DFT (PBEsol) gives a (1 0 0)-oriented surface of Pd1 Rh2 Si2 (space group P4/mbm, tetragonal) (13.8 Å thick) a density of states N(E) averaged over approximately EF ± 0.2 eV of 0.497 states/eV per atom.
r2SCAN+rVV10 gives Np1 O8 Pb1 Te2 (space group C2/m, monoclinic) an electron effective mass m* of 4.20 m0.
hybrid DFT (HSE06) gives Ba3Zr2S7 (space group P42/mnm) (on the r2SCAN+rVV10 structure) a calculated bandgap energy of 1.58 eV. Experimentally, Ba3Zr2S7 (P42/mnm) has a band gap of 1.28 eV (single crystal, 295 K, photoluminescence peak).
r2SCAN with HSE06 band edges gives a cadmium vacancy (V_Cd) in Ag2 Cd3 P10 (space group R3m, rhombohedral) (Δμ at the growth limit of lowest defect ΔHf) (remark: further charges may be stable) a formation energy in the 0 charge state with the Fermi level at the valence band maximum of 1.53 eV, a formation energy in the -1 charge state with the Fermi level at the valence band maximum of 2.42 eV and a formation energy in the -2 charge state with the Fermi level at the valence band maximum of 3.26 eV.
r2SCAN+U+rVV10 gives RbTlCo2Br8 (space group P-1) a volume of 33.1 Å^3/atom.
DFT (r2SCAN) predicts that Ag1 Fe4 Hf1 (space group F-43m, cubic) has an unscreened intraband plasma energy of 3.54 eV, an energy of the lowest-lying plasmon of 13.45 eV, a plasmonic figure of merit −ε′/ε″ at 633 nm of 0.29, a solar absorptance αs (opaque) of 37 %, a daylight transmittance of a 10 nm film of 23 % and an avg. Im ε_inter for λ from 800 to 2500 nm of 56.
r2SCAN with HSE06 band edges predicts that the hydrogen interstitial (H_i) in Al1 Cu1 Mg2 Se4 (space group I-42m, tetragonal) (Δμ at the growth limit of lowest defect ΔHf) has an E_form (EF at midgap) of 1.89 eV.
DFT (r2SCAN) gives Ba2 O6 Pd1 Pu1 (space group Fm-3m, cubic) an energy offset ΔE to the next same-spin valence band of 0.18 eV.
r2SCAN+rVV10 predicts that K2 S3 Sn1 (space group P-1, triclinic) has a C11 of 35.0 GPa, a C12 of 9.2 GPa, a C13 of 9.1 GPa, a C22 of 41.8 GPa, a C23 of 17.7 GPa and a C33 of 33.0 GPa.
DFT (r2SCAN) gives Ag1 Cu1 Ga2 S1 Te3 (space group Cm, monoclinic) a lowest optical-branch frequency at the BZ center (negative for an imaginary mode) of 43.38 cm^-1.
r2SCAN with HSE06 band edges gives GdSi on Si(001) (remark: this method failed its lab check; 4f levels left out) an electron injection barrier of 0.33 eV and a hole injection barrier of 0.79 eV.
r2SCAN+rVV10 gives the NiSi2(111) [Fm-3m]/Ta3I7(001) [Cmce] interface (remark: this method failed a lab check: work of separation) a work of separation W_sep of 0.222 J/m2.
DFT (r2SCAN) predicts that Pd3 Te2 (space group Cmcm, orthorhombic) has a temperature coefficient of resistance (TCR) at 300 K of 0.34 % per K, an electrical resistivity at 77 K of 8.2 micro-ohm cm, a 300 K resistivity of a 8 nm line along the most conductive of the three axes of 38 micro-ohm cm, a current-weighted electron mean free path at 300 K of 3.7 nm, a Drude relaxation time at 300 K of 5.5 fs and a κe (Wiedemann–Franz, 300 K) of 19 W/mK.
DFT (r2SCAN) predicts that Ba4Ir3TaO12 (space group R-3m) has a highest polar longitudinal optical phonon frequency of 735 cm^-1.
r2SCAN+rVV10 gives I4/mmm Mn3Ga(001) on F-43m ZnS(100) (remark: this method failed a lab check: work of separation) a work of separation W_sep of 1.99 J/m2.
DFT (r2SCAN) predicts that Au1 Ge3 Sr1 (space group I4mm, tetragonal) has a Sr 4d contribution to N(EF) in states per eV per Sr atom of 0.13, an Au 5d contribution to N(EF) in states per eV per Au atom of 0.068, a Ge 4s contribution to N(EF) in states per eV per Ge atom of 0.040 and a Ge 4p contribution to N(EF) in states per eV per Ge atom of 0.27.
hybrid DFT (HSE06) gives Ag1 Ga2 Rh2 (space group P4/mbm, tetragonal) a calculated bandgap energy of 0.00 eV.
r2SCAN + SOC predicts that LuBiO2 (space group R-3m) (remark: The undoped crystal's own electrons and holes change the coefficient by 10 μV/K or more up to 10²¹ per cm³ at 300 K, up to 10²¹ at 600 K and up to 10²¹ at 900 K, and the second set's often at heavier doping and lower temperature too. Those values, of which some even have their sign reversed, hang on the overlap, and on giving electrons and holes the same relaxation time. r2SCAN can close a real gap. HSE06 gives these bands no gap) has an intrinsic conductivity per unit relaxation time (σ/τ) at T = 300 K of 550 ×10¹⁸ per Ω m s, an intrinsic conductivity per unit relaxation time (σ/τ) at T = 600 K of 540 ×10¹⁸ per Ω m s and an intrinsic conductivity per unit relaxation time (σ/τ) at T = 900 K of 540 ×10¹⁸ per Ω m s.
r2SCAN with HSE06 band edges gives an iron vacancy (V_Fe) in Fe1 Ru1 Si1 Ti1 (space group F-43m, cubic) (Δμ at the growth limit of lowest defect ΔHf) (remark: further charges may be stable) an E_form (EF at midgap) of 0.33 eV.
DFT (r2SCAN) predicts that Al3 Cu2 Hf2 Pd1 Zr1 (space group Amm2, orthorhombic) has a 450 nm reflectance of 50 %, a 550 nm reflectance of 51 %, a 633 nm reflectance of 53 % and a 650 nm reflectance of 53 %.
DFT (r2SCAN) predicts that Y4NSeS2 (space group P2/m) has a σ_abs/V for a small spherical nanoparticle in water at λ = 400–700 nm of 34 μm²/μm³ and a σ_abs/V for a small spherical nanoparticle in water at λ = 700–1350 nm of 7.8 μm²/μm³.
r2SCAN+rVV10 predicts that As1 K1 S2 (space group Cc, monoclinic) has a B0 of 17 GPa.
PET-OMat-S (machine-learned potential) predicts that Ba1 Ca2 S3 (space group Immm, orthorhombic) has a volume of 28.0 Å^3/atom.
DFT (r2SCAN) gives La1 N2 O1 Ta1 (space group Pmc2_1, orthorhombic) an rms vibrational amplitude of lanthanum along a single axis at T = 298 K of 0.077 angstrom, an rms vibrational amplitude of tantalum along a single axis at T = 298 K of 0.056 angstrom, an rms vibrational amplitude of oxygen along a single axis at T = 298 K of 0.077 angstrom and an rms vibrational amplitude of nitrogen along a single axis at T = 298 K of 0.085 angstrom.
r2SCAN+rVV10 predicts that Mg1 Mn1 Se2 (space group R3m, rhombohedral) has a rigidity modulus of 15.6 GPa, an E-modulus of 42.7 GPa, a lateral contraction ratio ν of 0.37, a theoretical density of 3.88 g/cm3, a bulk modulus of elasticity of 52.7 GPa and a universal anisotropy index A^U of 1.1.
r2SCAN + SOC predicts that Ga2 Sr1 Te4 (space group I422, tetragonal) (remark: The undoped crystal's own electrons and holes change the coefficient by 10 μV/K or more up to 10¹⁸ per cm³ at 600 K and up to 10¹⁹ at 900 K, and the second set's often at heavier doping and lower temperature too. Those values, of which some even have their sign reversed, hang on the gap, and on giving electrons and holes the same relaxation time. r2SCAN usually makes a gap too narrow. HSE06 gives these bands a gap of 0.71 eV) has an intrinsic Seebeck coefficient along the a axis at 300 K of -524 μV/K, an intrinsic Seebeck coefficient along the a axis at 600 K of -279 μV/K, an intrinsic Seebeck coefficient along the a axis at 900 K of -195 μV/K, a Seebeck coefficient along c at zero doping and T = 300 K of 116 μV/K, a Seebeck coefficient along c at zero doping and T = 600 K of -16 μV/K and a Seebeck coefficient along c at zero doping and T = 900 K of -51 μV/K.
RPA+ on HSE06's orbitals gives vacancy-assisted diffusion of substitutional titanium on hafnium sites in polar orthorhombic HfO2 (4- charge state) (remark: this method missed its lab check) an energy barrier to migration along [0 0 1] of 2.52 eV.
DFT (r2SCAN) predicts that Mg4NiPd2 (space group R-3m) has a Ni 3d contribution to N(EF) in states per eV per Ni atom of 0.60 and a Pd 4d contribution to N(EF) in states per eV per Pd atom of 0.12.
DFT (r2SCAN) predicts that NiAl(001)/GaAs(001) interface with Mg substituted for Ga (1.56 x 10^14 cm^-2) (remark: the reference site may not be converged; a lone dopant may differ; an idealized interface; this method failed its lab check on Si and Ge) has an E_seg (relative to bulk GaAs) of -0.95 eV.
r2SCAN+U+rVV10 predicts that Co4 O9 Ta2 (space group P-3c1, trigonal) (remark: the magnetic order is undecided) has a total magnetic moment per atom of 0.00 μB/atom.
r2SCAN+rVV10 gives Ca1 Se3 Si1 (space group P2_1/c, monoclinic) an EFG tensor eigenvalue Vzz for Ca of 3.70 ×10²¹ V/m², an electric field gradient asymmetry η at the calcium nucleus of 0.33, a magnitude of the Ca quadrupole coupling constant of 3.65 MHz, a maximum calcium nuclear quadrupole resonance (NQR) frequency of 0.773 MHz, an EFG tensor eigenvalue Vzz for Si of -3.50 ×10²¹ V/m² and an electric field gradient asymmetry η at the silicon nucleus of 0.85.
DFT (r2SCAN) gives C4 N5 Rb1 (space group P2_1/c, monoclinic) an electronic part of the relative permittivity (εel) of 2.40, an ionic permittivity of 1.57, a refraction index of 1.55, a birefringence of 0.248, a below-gap reflectance of 0.046 and a high-frequency polarizability α∞ of 13.1 Å³ per formula unit.